crystal	symmetry	case	method	remark	computed energy band gap [eV]	experimental value
ScRu3Sn2	P-3m1, No. 164	-	r2SCAN meta-GGA	-	0.00	-
Mg6RhAg	I4/mmm, No. 139	(100) facet, film 6.8 angstroms in thickness	DFT (PBEsol)	-	0.00	-
Mn2SnBr6	C2/m, No. 12	-	HSE06 hybrid DFT	-	3.21	-
Na5HCl4	I4/mmm	-	HSE06 hybrid DFT	-	4.79	-
HfTi2GeO8	Cmmm, No. 65	lattice parameters set to HfSn2GeO8 values	HSE06 hybrid DFT	-	3.23	-
half-Heusler ScNiSb	-	-	HSE06 hybrid DFT	-	0.42	band gap = 0.38 eV (Arrhenius fit of resistivity)
PtIn4Ga	I41/amd, No. 141	-	r2SCAN meta-GGA	-	0.00	-
Rb2Cu3FeF12	C2/m	-	HSE06 hybrid DFT	-	0.00	-
chalcopyrite MgSiP2	-	-	evGW0	-	2.43	band gap = 2.03 eV (chalcopyrite)
C5H9LuN2O8	C2221	-	HSE06 hybrid DFT	-	6.33	-
α-B	R-3m	-	GW (G0W0@r2SCAN)	-	2.14	B (β-B, R-3m): band gap = 1.5 eV
NiCd3O4	Pmmm, No. 47	-	HSE12s	-	1.51	-
Cs2MnP2O7	Pnma, No. 62	-	r2SCAN+U	-	4.08	-
PN2H	I212121, No. 24	-	HSE06 hybrid DFT	-	6.15	-
AlSb	-	at the r2SCAN+rVV10 geometry	G0W0@r2SCAN	-	1.99	band gap = 1.58 eV (zincblende, 300 K)
Cu2BeGeSe4	I-42m, No. 121	-	HSE06 hybrid DFT	-	0.71	-
LaYSb2B2N2	P4mm	-	HSE12s	-	0.00	-
Ba2Pd2In	Cmmm, No. 65	-	r2SCAN meta-GGA	-	0.00	-
MgCd4S2Se3	R3m, No. 160	-1.5% strain applied along the [0001] axis	HSE06 hybrid DFT	-	1.85	-
Si(HPO4)2	P1, No. 1	-	HSE06 hybrid DFT	-	8.04	-
TaNSe	R-3m, No. 166	-	HSE06+D3(BJ)	-	0.63	-
RbPrHgSe3	Cmcm	-	HSE06 hybrid DFT	4f levels left out	2.14	-
GaAlTe2	P63mc, No. 186	-	HSE06 hybrid DFT	-	1.33	-
ZrSe5	Cmcm, No. 63	-	HSE06 hybrid DFT	-	0.00	-
UTe2Br	C2/m	-	r2SCAN+rVV10	-	0.00	-
In4N2PAs	I-42m, No. 121	-	HSE06 hybrid DFT	-	0.00	-
Sc6P3TeS2	C2/m, No. 12	-	r2SCAN meta-GGA	-	0.00	-
LuYO4	-	(010)-oriented slab, about 7 Å thick, orientation given in the ordered crystal's axes, with scandium in place of the outermost lutetium	HSE06 hybrid DFT	-	4.10	-
Ni4Pt3	I4/mmm, No. 139	-	r2SCAN meta-GGA	-	0.00	-
NaCaHoH6	P-6	-	HSE06 hybrid DFT	4f levels left out	4.22	-
In2AlGaSe6	P1	-	DFT (PBEsol)	-	0.93	-
Y7In8VTe16	R-3m, No. 166	-	HSEsol	-	0.00	-